DFT results

| Formula | Case | lab value | Method | V/N [A^3/atom] |
|---|---|---|---|---|
| hilgardite-3A (Ca₂B₅O₉Cl·H₂O) | - | volume 10.25 Å³/atom (diffraction) | DFT (r2SCAN) | 10.2 |
| FeB-type ZrGe | -0.75% biaxial strain in the (001) plane | - | DFT-PBEsol | 18.1 |